Computed values

[DFT (r2SCAN)] Zr6As2N (C2/m): field gradient Vzz (As) = 5.28 ×10²¹ V/m², field gradient's asymmetry (As) = 0.80, quadrupole coupling size (As) = 39.7 MHz, highest NQR line (As) = 21.9 MHz, field gradient Vzz (N) = 1.23 ×10²¹ V/m², field gradient's asymmetry (N) = 0.69
[r2SCAN shifted to the HSE06 gap] monoclinic WBiSbO6 (C2): onset of direct absorption at 1 per μm = 3.88 eV, computed onset above band gap = 0.80 eV, onset of direct absorption at 10 per μm = 4.42 eV, direct absorption at 589 nm = 0.00 per μm, efficiency of an ideal solar cell 0.5 μm thick by direct absorption = 0.5 %
[HSE06 + SOC] tetragonal BiLaOS2 (P4/nmm), negative charge carriers (e⁻): highest power factor over relaxation time (300 K) = 14 ×10¹⁰ W/(m K² s), highest power factor over relaxation time (600 K) = 28 ×10¹⁰ W/(m K² s), highest power factor over relaxation time (900 K) = 40 ×10¹⁰ W/(m K² s)
[DFT (r2SCAN)] tetragonal Ag2Ba2TeSF2 (P4mm): bulk modulus = 51 GPa
[DFT (r2SCAN)] rhombohedral Ti4CuS8 (R-3m): unscreened plasma energy of free electrons = 2.07 eV, least unscreened plasma energy over polarisations = 0.81 eV, lowest plasmon = 7.49 eV, sunlight absorbed by an opaque piece = 63 %, daylight through a 10 nm film = 39 %, width of hyperbolic range = 0.14 eV
[DFT (r2SCAN)] monoclinic AlLa5Si2O13 (Pm): energy above hull = 5 meV/atom, cohesive energy = 6.91 eV/atom, density = 5.49 g/cm³
[MACE-MPA-0 (machine-learned potential)] cubic perovskite lanthanum aluminum oxide: volume = 11 Å³ per atom; vs experiment: volume 11.08 Å³/atom (diffraction)
[r2SCAN with HSE06 band edges] tetragonal scheelite BiVO4 (I41/a), interstitial O, in the growth that favours it most (remark: further charges may be stable): formation energy with Fermi level at valence band top (charge +2) = 1.08 eV, formation energy with Fermi level at valence band top (charge +1) = 1.89 eV, formation energy with Fermi level at valence band top (charge 0) = 2.65 eV, formation energy with Fermi level at valence band top (charge -2) = 5.82 eV
[r2SCAN+rVV10] orthorhombic CdHgTe2 (810) surface (Pnma) (remark: perhaps lowered by a distortion): surface energy = 0.3 J/m²
[r2SCAN+rVV10] ZrSe2(0001) with a Pd2Si(0001) overlayer: shortest distance across = 2.57 Å, interface dipole = -0.73 eV
[r2SCAN+rVV10] InGeAsS (P3m1), at 600 K: lattice thermal conductivity = 6.5 W/(m K), isotopically pure lattice thermal conductivity = 6.6 W/(m K), lattice thermal conductivity in 100 nm grains = 4.4 W/(m K), lattice thermal diffusivity = 4.0 mm²/s, isochoric heat capacity = 1.61 MJ/(m³ K), heat capacity weighted anharmonic linewidth percent of frequency = 1.5
[DFT (r2SCAN)] monoclinic silver indium tungsten oxide (P2/c), at 300 K: median speed (heat carriers along the best direction) = 1.5 km/s, median lifetime (heat carriers along the best direction) = 5.0 ps
[DFT (r2SCAN)] CaAu4Si (Cmcm): absorption of a small sphere in water (400 to 700 nm) = 25 μm²/μm³, absorption of a small sphere in water (700 to 1350 nm) = 3.5 μm²/μm³
[hybrid DFT (HSE06)] tetragonal AlZnZr2 (P4/mmm): volume = 19 Å³ per atom
[DFT (r2SCAN)] tetragonal GaPtRuTi (I-4m2): unscreened plasma energy of free electrons = 4.82 eV, least unscreened plasma energy over polarisations = 1.79 eV, lowest plasmon = 14.96 eV, sunlight absorbed by an opaque piece = 43 %, daylight through a 10 nm film = 15 %, width of hyperbolic range = 1.04 eV
[r2SCAN+U] monoclinic UCrCsO6 (P2_1/c): mean Bader basin volume (Cs) = 36.4 Å³, mean Bader basin volume (Cr) = 7.1 Å³, mean Bader basin volume (U) = 14.2 Å³, mean Bader basin volume (O) = 16.2 Å³
[DFT (r2SCAN)] orthorhombic AgCoY (Cmcm): states at the Fermi level per eV per atom of its element (Y 4d) = 0.65, states at the Fermi level per eV per atom of its element (Co 3d) = 0.57, states at the Fermi level per eV per atom of its element (Ag 4d) = 0.028
[r2SCAN+U] tetragonal MoVGaO6 (P4_2nm): electron density of states mass = 4.5 m_e, effective density of conduction states at 300 K = 2.4e+20 per cm³, distance to the next conduction band of its spin = 0.00 eV, hole mass = 9.3 m_e, hole density of states mass = 13 m_e, effective density of valence states at 300 K = 1.2e+21 per cm³
[DFT (r2SCAN)] tetragonal CaSr2 (I4/mmm): nearest neighbours (Sr–Ca) = 4.11 Å
[BEEF-vdW] orthorhombic strontium hafnium oxide (Pnma): volume = 14 Å³ per atom
[r2SCAN+rVV10] Hf0.77La0.18Si0.05O1.91 glass (remark: a learned potential made the glass): electronic dielectric constant = 4.26, static dielectric constant = 20.4
[r2SCAN+rVV10] GaF3(01-12) with an YB12(110) overlayer: shortest distance across = 1.42 Å, interface dipole = -2.19 eV
[DFT (r2SCAN)] orthorhombic Rh3NiY4 (Pmmm): bulk modulus = 108 GPa
[r2SCAN with HSE06 band edges] rhombohedral ScBi3O6 (R-3), point defect Sc_i (remark: further charges may be stable): transition level above valence band (+3/+1) = 2.20 eV, transition level below conduction band (+3/+1) = 1.26 eV